Simulation summary

According to r²SCAN+rVV10, triclinic MgAl2Te2Se2 (P1, No. 1) (at T = 300 K) has a frequency below which heat is carried (50%) of 37 cm-1 and a frequency below which heat is carried (90%) of 88 cm-1. According to r²SCAN+rVV10, Rb2NaLaBr6 (P21/c) has an electrons per atom (filled shells, Rb 4p) of 6.0, a band centre from the valence band top (filled shells, Rb 4p) of -8.70 eV, an electrons per atom (filled shells, La 5d) of 1.6, an electrons per atom (filled shells, La 4f) of 0.2, a band centre from the valence band top (filled shells, La 4f) of -0.40 eV and an electrons per atom (filled shells, Br 4p) of 5.6. According to DFT-PBEsol, monoclinic HgGeSe (C2/m, No. 12) has a lattice constant a of 20.07 Å, a lattice constant b of 3.853 Å, a lattice constant c of 4.015 Å, a density of 7.537 g/cm³, a mean distance to the nearest neighbour of 2.713 Å and a β of the conventional cell of 90.01 °. According to DFT-HSE06, tetragonal BeCdSi2P4(001) (I-4, No. 82) (half a layer of CdSi termination above 2 P, from the bulk band edges) has a surface ionization energy of 4.99 eV. According to r²SCAN+U, trigonal Mn4Nb2O9 (P-3c1, No. 165) (at T = 600 K) has a median free path (heat carriers) of 11 nm, a median speed (heat carriers) of 3.0 km/s and a median lifetime (heat carriers) of 2.4 ps. According to DFT-r2SCAN, monoclinic La3Au5Si2 (Cm, No. 8) has a density of 10.46 g/cm³, an energy above competing phases of 25 meV/atom, a cohesive energy of 4.67 eV/atom and a states at Fermi level of 0.44 per eV per atom. At the DFT-r2SCAN level, cubic NaCeIrH6 (F-43m, No. 216) shows a nearest neighbours (Ir–H) of 1.70 Å, a nearest neighbours (Ce–H) of 2.59 Å and a nearest neighbours (Na–H) of 2.59 Å. At the PBEsol+D3 level, triclinic Al6AsP3Sb2 (P1, No. 1) (remark: doubtful: it includes the strain energy of another functional's geometry) shows a formation energy of -0.36 eV per atom. According to DFT-r2SCAN, orthorhombic SnSiGe2(110) (Imm2, No. 44) (H-terminated 7.8 Å slab) has a distance between the film's outermost nuclei other than H of 7.460 Å and a shortest distance between two atoms other than H of 2.372 Å. According to DFT-r2SCAN, RbNbB2O6 (Pmn21) (remark: without LO-TO splitting) has a highest zone-center phonon of 1516 cm⁻¹. According to r²SCAN+D4, orthorhombic AuGeSe (Pbcn, No. 60) has a bulk modulus of 50 GPa. According to DFT-r2SCAN, tetragonal Sr2SmCu2NbO8 (I4/mcm, No. 140) has a bulk over shear modulus of 1.81, a longitudinal sound speed of 6.26 km/s, a transverse sound speed of 3.53 km/s, a mean sound speed of 3.92 km/s, a Debye temperature of 504 K and a minimum lattice thermal conductivity of 1.4 W/(m K). At the r²SCAN+rVV10 level, P4mm BaTiO3(110) on F-43m BP(110) shows a work of separation of 1.55 J/m², a shortest distance across of 1.45 Å and an interface dipole of -1.83 eV. According to DFT-PBEsol, rhombohedral perovskite LaAlO3 (+1% [11-20] uniaxial strain) has a lowest optical phonon at the zone centre (negative if imaginary) of 55.51 cm⁻¹, a mean lattice thermal conductivity at 300 K of 8.799 W/(m K), a lattice thermal conductivity across the c axis at 300 K of 8.662 W/(m K), a lattice thermal conductivity along the c axis at 300 K of 9.071 W/(m K) and a mean lattice thermal conductivity at 300 K with a single isotope of each element of 8.805 W/(m K). When unstrained LaAlO3 (R-3c) is measured, the thermal conductivity is 11.5 W/(m K) (295 K, dc heated bar) and the thermal conductivity is 9 W/(m K) (295 K). According to DFT-r2SCAN, AlB2-type YB2 has a bulk modulus of 167 GPa. According to r²SCAN+rVV10, a dilute Nb dopant in 1T-TiSe2 (remark: it replaces Ti) has a heat of solution at saturation of 0.21 eV and a change of volume of -2.0 Å³ per solute atom.